{"compound": "HgO", "space_group": "P63mc", "method": "hybrid DFT (HSE06)", "remark": "doubtful: it relaxed to a cell whose proportions differ from the given one's by over 8%", "atomic volume [Å³/atom]": 17.5, "lab value": "HgO (Imm2): volume 16.13 Å³/atom (diffraction)"}
{"compound": "trigonal Sn25Sb2S51", "space_group": "P3", "method": "HSE06+D3", "atomic volume [Å³/atom]": 21.9}
{"compound": "LiTlSiF6", "space_group": "P312", "method": "DFT (r2SCAN)", "atomic volume [Å³/atom]": 14.6}
{"compound": "trigonal LaPt2AgSi2", "space_group": "P-3m1", "method": "DFT (r2SCAN)", "atomic volume [Å³/atom]": 18.7}
{"compound": "orthorhombic YAu4In", "space_group": "Cmmm", "method": "DFT (r2SCAN)", "atomic volume [Å³/atom]": 19.8}
{"compound": "tetragonal Li5PSe", "space_group": "P4/mmm", "method": "MS2", "atomic volume [Å³/atom]": 15.0}
{"compound": "orthorhombic GdNiGa2", "space_group": "Cmmm", "method": "DFT (r2SCAN)", "atomic volume [Å³/atom]": 18.1}
{"compound": "cubic LiCu3", "space_group": "Pm-3m", "method": "HSEsol", "atomic volume [Å³/atom]": 11.7}